DFT results

| Formula | Space group | System | measured | Functional | Remark | Result |
|---|---|---|---|---|---|---|
| Al6TiHf | No. 187 | - | - | PBEsol | - | lowest Γ-point phonon frequency excluding acoustic modes (imaginary reported as negative) 113.9 1/cm; e-ph resistivity at 300 K (I ∥ ab) 27.54 micro-ohm cm; phonon contribution to the c-axis resistivity at 300 K 19.29 micro-ohm cm; λ_ep 0.429; electronic MFP λ_e (T = 300 K) 5.810 nm |
| Cs2SeI4 | No. 139 | biaxially strained by +2.4% in the (001) plane | - | HSE06 | - | lowest Γ-point phonon frequency excluding acoustic modes (imaginary reported as negative) 19.12 1/cm |
| Li2GeSe3 | No. 44 | - | - | r2SCAN | - | lowest Γ-point phonon frequency excluding acoustic modes (imaginary reported as negative) 51.06 1/cm |
| LiNbO3-type zinc metatitanate | - | -4.5% uniaxial deformation along [0001], cell otherwise fixed | - | PBEsol | - | lowest Γ-point phonon frequency excluding acoustic modes (imaginary reported as negative) 128.4 1/cm; mean electronic dielectric constant ε_∞ 6.353; static refractive index n(0) averaged over directions 2.521; birefringence (n_e − n_o) -0.162 |
| InTl3P2As2 | No. 5 | - | - | HSE06 | - | lowest Γ-point phonon frequency excluding acoustic modes (imaginary reported as negative) 38.83 1/cm |
| GaIr2Zr | No. 139 | - | - | r2SCAN | - | lowest Γ-point phonon frequency excluding acoustic modes (imaginary reported as negative) 121.7 1/cm; e-ph resistivity at 300 K (I ∥ ab) 46.87 micro-ohm cm; phonon contribution to the c-axis resistivity at 300 K 4.521 micro-ohm cm; λ_ep 0.257; electronic MFP λ_e (T = 300 K) 13.96 nm |
| NiZnP | No. 129 | - | - | PET-OMat-S (machine-learned potential) | - | lowest Γ-point phonon frequency excluding acoustic modes (imaginary reported as negative) 90.49 1/cm |
| Zr2C (dizirconium carbide) | No. 164 | - | - | BEEF-vdW | - | lowest Γ-point phonon frequency excluding acoustic modes (imaginary reported as negative) 167.9 1/cm |
| Cd4SSe3 | No. 160 | - | - | HSE06 | - | lowest Γ-point phonon frequency excluding acoustic modes (imaginary reported as negative) 29.86 1/cm |
| NbGe2 (niobium digermanide) | No. 139 | - | NbGe2 (P6222): resistivity = 54 μΩ cm (in the basal plane, 300 K, PPMS resistivity), resistivity = 29 μΩ cm (along c, 300 K, PPMS resistivity); NbGe2 (P6422): electron–phonon coupling constant = 0.51 (single crystal, by McMillan's formula, inverted McMillan equation) | PBEsol | - | lowest Γ-point phonon frequency excluding acoustic modes (imaginary reported as negative) 163.4 1/cm; e-ph resistivity at 300 K (I ∥ ab) 10.37 micro-ohm cm; phonon contribution to the c-axis resistivity at 300 K 14.49 micro-ohm cm; λ_ep 0.264; electronic MFP λ_e (T = 300 K) 12.62 nm |
| K2AuCuS2 | C2/m | - | - | r2SCAN+D3(BJ) | - | lowest Γ-point phonon frequency excluding acoustic modes (imaginary reported as negative) 40.88 1/cm; mean electronic dielectric constant ε_∞ 4.699; static refractive index n(0) averaged over directions 2.168 |
| TaNbW6 | P4/mmm | - | - | PBEsol | - | lowest Γ-point phonon frequency excluding acoustic modes (imaginary reported as negative) 130.3 1/cm |
| PdV2BaO8 | No. 147 | biaxially strained by -1% in the (11-20) plane | - | PBEsol | - | lowest Γ-point phonon frequency excluding acoustic modes (imaginary reported as negative) 74.12 1/cm; mean electronic dielectric constant ε_∞ 5.752; static refractive index n(0) averaged over directions 2.398 |
| CdBeSSe | No. 26 | - | - | r2SCAN | - | lowest Γ-point phonon frequency excluding acoustic modes (imaginary reported as negative) 52.40 1/cm; mean electronic dielectric constant ε_∞ 5.691; static refractive index n(0) averaged over directions 2.386 |
| SnZn3SSe3 | Pmm2 | - | - | r2SCAN | - | lowest Γ-point phonon frequency excluding acoustic modes (imaginary reported as negative) -61.10 1/cm; mean electronic dielectric constant ε_∞ 7.512; static refractive index n(0) averaged over directions 2.741 |
| GdCsS2 | No. 194 | - | - | PET-OMat-S (machine-learned potential) | - | lowest Γ-point phonon frequency excluding acoustic modes (imaginary reported as negative) 33.31 1/cm |
| SrCuMnGe2 | I-4m2 | - | - | PBEsol | - | lowest Γ-point phonon frequency excluding acoustic modes (imaginary reported as negative) 79.44 1/cm |
| AuAgCu | I4mm | - | - | PBEsol | - | lowest Γ-point phonon frequency excluding acoustic modes (imaginary reported as negative) 94.70 1/cm; e-ph resistivity at 300 K (I ∥ ab) 2.800 micro-ohm cm; phonon contribution to the c-axis resistivity at 300 K 3.216 micro-ohm cm; λ_ep 0.177; electronic MFP λ_e (T = 300 K) 30.36 nm |
| CaS2 | C2/c | - | - | HSE06 | - | lowest Γ-point phonon frequency excluding acoustic modes (imaginary reported as negative) 90.20 1/cm |
| CSe2 (carbon diselenide) | No. 136 | at 2 GPa | - | r2SCAN+D3(BJ) | - | lowest Γ-point phonon frequency excluding acoustic modes (imaginary reported as negative) 49.93 1/cm |
| Pt4Pd2Co | No. 160 | - | - | MACE-MPA-0 (machine-learned potential) | - | lowest Γ-point phonon frequency excluding acoustic modes (imaginary reported as negative) 33.40 1/cm |
| CO2 | P42/mnm | at 2 GPa | - | rVV10 | - | lowest Γ-point phonon frequency excluding acoustic modes (imaginary reported as negative) 131.3 1/cm |
| MgSnO3 (magnesium metastannate) | No. 11 | -1.6% uniaxial deformation along [010] | - | BEEF-vdW | - | lowest Γ-point phonon frequency excluding acoustic modes (imaginary reported as negative) 89.92 1/cm |
| AlIn3As3Sb | No. 25 | - | - | BEEF-vdW | - | lowest Γ-point phonon frequency excluding acoustic modes (imaginary reported as negative) 35.45 1/cm |
| ZnAgHfMg | No. 216 | - | - | PBEsol | - | lowest Γ-point phonon frequency excluding acoustic modes (imaginary reported as negative) 117.5 1/cm; electronic MFP λ_e (T = 300 K) 8.949 nm |
| Sr2NaO6I | No. 148 | - | - | r2SCAN+D4 | - | lowest Γ-point phonon frequency excluding acoustic modes (imaginary reported as negative) 37.83 1/cm; mean electronic dielectric constant ε_∞ 3.191; static refractive index n(0) averaged over directions 1.786; birefringence (n_e − n_o) -0.004 |
| BiInO4 | No. 65 | - | - | r2SCAN | doubtful: two programs disagree under PBEsol | lowest Γ-point phonon frequency excluding acoustic modes (imaginary reported as negative) 72.28 1/cm |
| F | Cmce | at 2 GPa | - | rVV10 | - | lowest Γ-point phonon frequency excluding acoustic modes (imaginary reported as negative) 53.34 1/cm |
| Sc2CuLiSe4 | No. 121 | - | - | optB88-vdW | - | lowest Γ-point phonon frequency excluding acoustic modes (imaginary reported as negative) 37.77 1/cm |
| ZnCaLi2Rb2Se4 | No. 21 | - | - | PBEsol+D3(BJ) | - | lowest Γ-point phonon frequency excluding acoustic modes (imaginary reported as negative) 56.23 1/cm |
| AgZnGe | F-43m | - | - | PBEsol | - | lowest Γ-point phonon frequency excluding acoustic modes (imaginary reported as negative) 123.0 1/cm |
| RbK2LaCl6 | R3 | - | - | PBEsol | - | lowest Γ-point phonon frequency excluding acoustic modes (imaginary reported as negative) 51.80 1/cm; mean electronic dielectric constant ε_∞ 2.463; static refractive index n(0) averaged over directions 1.569; birefringence (n_e − n_o) -0.006 |